Calculated properties

Task: estimate the HSE06+BSE result for lithium stannate (Cmmm, No. 65) (uniaxial ε_[100] = +2.4%, ε⊥ = 0).
Answer: exciton binding energy (lowest direct state) 0.504 eV, first bright exciton energy EX 3.724 eV and n at 589 nm including e–h interaction 1.919

Q: What does r2SCAN+rVV10 give for HfMoS2Te2 (P-6m2, No. 187)?
A: The mass density is 6.903 g/cm³, the average nearest-neighbor distance is 2.642 Å, the cell length a is 3.530 Å, the unit-cell edge length c is 13.24 Å and the mean Hf-site bond distance (CN = 6) is 2.564 Å.

Q: What does r2SCAN meta-GGA give for Fe8Co2Ga (C2/m, No. 12)?
A: The K0 is 174 GPa.

Q: What does r2SCAN with spin–orbit coupling give for electrons in CaNb2O6 (Pbam)?
A: The largest ratio of power factor to scattering time at 300 K is 5.3 ×10¹⁰ W/(m K² s), the largest ratio of power factor to scattering time at 600 K is 14 ×10¹⁰ W/(m K² s) and the largest ratio of power factor to scattering time at 900 K is 23 ×10¹⁰ W/(m K² s).

Task: estimate the HSE06 with spin-orbit coupling where it matters, averaged at 300 K, over all directions result for ordered W0.5Mo0.5S4 (Amm2, No. 38) (carriers: holes).
Answer: average effective mass of holes with the HSE06 hybrid functional 1.15 mₑ

Task: estimate the r2SCAN meta-GGA result for Ti2V3Mo4 (P-3m1, No. 164).
Answer: unscreened plasma energy of the conduction electrons 4.64 eV, energy of the lowest plasmon mode 11.04 eV, plasmonic quality factor −ε1/ε2 at 633 nm 0.04, solar absorptance αs (opaque) 33 %, luminous transmittance T_lum for a 10 nm thin film 15 % and hyperbolic bandwidth 0.00 eV

Q: What does r2SCAN+rVV10 with HSE06 band edges give for substitutional Ba on the Rb site in Rb2Pd3Se4 (Fddd, No. 70) (optimal growth conditions for forming the defect) (remark: further charges may be stable)?
A: The formation energy at the VBM for charge state +1 is -0.18 eV.

Task: estimate the r2SCAN meta-GGA result for Cs2CoSe2 (Ibam, No. 72).
Answer: mass density 4.53 g/cm³, energy above the convex hull of competing phases -47 meV atom⁻¹ and atomization energy per atom 3.24 eV per atom

As measured, unstrained MgCO3 (R-3c) has a highest zone-centre phonon of 1446 cm⁻¹ (single crystal, Raman).
Q: What does r2SCAN meta-GGA give for magnesite (magnesium carbonate) (-1.5% uniaxial strain parallel to [1-100]) (remark: without LO-TO splitting)?
A: The maximum zone-center phonon frequency (no LO-TO splitting) is 1468 cm^-1.

Task: estimate the r2SCAN shifted to the HSE06 gap result for LaScGe2O7 (C2).
Answer: photon energy at which the direct absorption coefficient reaches 1 μm⁻¹ 5.91 eV, calculated absorption onset relative to the band gap 0.14 eV, photon energy at which the direct absorption coefficient reaches 10 μm⁻¹ 6.63 eV, direct-transition absorption coefficient α(589 nm) 0.00 per μm and photovoltaic efficiency limit of a 0.5 μm film from direct optical transitions 0.0 %

Task: estimate the r2SCAN+rVV10 result for C2/m TaAs2(20-1) on I4/mmm Ba2HfS4(001).
Answer: shortest distance across the interface 2.92 Å and interface dipole Δ 1.66 eV

Task: estimate the r2SCAN with spin–orbit coupling result for ZrNb2Fe9 (R-3m, No. 166).
Answer: orbital magnetic moment of niobium with spins along c -0.016 μB and niobium orbital moment m_orb for S ∥ a -0.017 μB